We ran PBEsol on AgGa3As2Se2 in P-4m2 and found that its ΔEf is -0.3 eV per atom.
We ran SevenNet-0 (machine-learned potential) on La2RuAgC in P4/mmm and found that its ΔEf is -0.3 eV per atom.
When GaInS3 in Cmc2_1 is calculated with HSE06+D3(BJ), the ΔEf is -0.9 eV per atom.
We ran r2SCAN on Sc6Co5Al in Immm and found that its ΔEf is -0.3 eV per atom.
We ran r2SCAN+U on K3SrPu2O9 in Cm and found that its ΔEf is -2.5 eV per atom.
We ran r2SCAN on FrNaHgF6 in P312 and found that its ΔEf is -1.9 eV per atom.
We ran PET-OMat-S (machine-learned potential) on Co4NiPd3 in R-3m and found that its ΔEf is 0.1 eV per atom.
We ran r2SCAN on Hf2In in I4/mmm and found that its ΔEf is -0.2 eV per atom.
When Sc2Pd3In2 in R-3m is calculated with PBEsol, the ΔEf is -0.8 eV per atom.
We ran r2SCAN+U on MoO2F in Cm and found that its ΔEf is -2.2 eV per atom.
We ran r2SCAN on Na2PdF4 in P2_1/c and found that its ΔEf is -2.3 eV per atom.
When Ag2Cu2CrTe4 in C2/m is calculated with HSE06 (remark: doubtful: it includes the strain energy of another functional's geometry), the ΔEf is -0.2 eV per atom.
When a sheet of CaTlSCl is calculated with SCAN+rVV10, the ΔEf is -1.8 eV per atom.
We ran r2SCAN on Li2ReO3 in R-3c and found that its ΔEf is -1.8 eV per atom.
When Tl2OsBr6 in I4/mmm is calculated with r2SCAN+rVV10, the ΔEf is -0.6 eV per atom.
We ran LDA on AuAl2S3I in Cm and found that its ΔEf is -0.9 eV per atom.
We ran r2SCAN on WPd4Pt4 in I4/mmm and found that its ΔEf is -0.2 eV per atom.
When Sc2SrSnO6 in R3 is calculated with SevenNet-0 (machine-learned potential), the ΔEf is -2.9 eV per atom.
When TiFe in Pm-3m is calculated with LDA, the ΔEf is -0.5 eV per atom. When it is measured, the formation enthalpy is -45 kJ/mol (298 K, solution calorimetry in liquid Al).
When CaZrZn17 in R3m is calculated with r2SCAN, the ΔEf is -0.2 eV per atom.
When K2CuIn3Se6 in C2/c is calculated with PBE+D3, the ΔEf is -0.7 eV per atom.
When NaAcFeH6 in P3m1 is calculated with r2SCAN, the ΔEf is -0.4 eV per atom.
We ran r2SCAN on Ag4Au2In3 in P-1 and found that its ΔEf is -0.1 eV per atom.
We ran HSE06+D3 on CeMoO4Cl in Pc (remark: D3 may have made this false) and found that its ΔEf is -2.6 eV per atom.
We ran TM on RuCo2PtRh2Al6 in Pmm2 (remark: doubtful: it includes the strain energy of another functional's geometry) and found that its ΔEf is -0.8 eV per atom.
We ran r2SCAN on TiFe22B6 in Fm-3m and found that its ΔEf is -0.1 eV per atom.
When Cu2SiS3 in Imm2 is calculated with PBEsol, the ΔEf is -0.5 eV per atom.
When CdZn7O8 in P3m1 is calculated with r2SCAN+D3(BJ), the ΔEf is -1.6 eV per atom.
We ran rev-vdW-DF2 on Lu3AgGa2 in P4/mmm (remark: doubtful: it includes the strain energy of another functional's geometry) and found that its ΔEf is -0.5 eV per atom.
When ErCu4Ge2 in P4_2/mnm is calculated with r2SCAN, the ΔEf is -0.4 eV per atom.
When Lu2TiO5 in Cmcm is calculated with r2SCAN, the ΔEf is -3.6 eV per atom.
We ran r2SCAN+rVV10 on KCeAgTe3 in P2_1/m and found that its ΔEf is -1.1 eV per atom.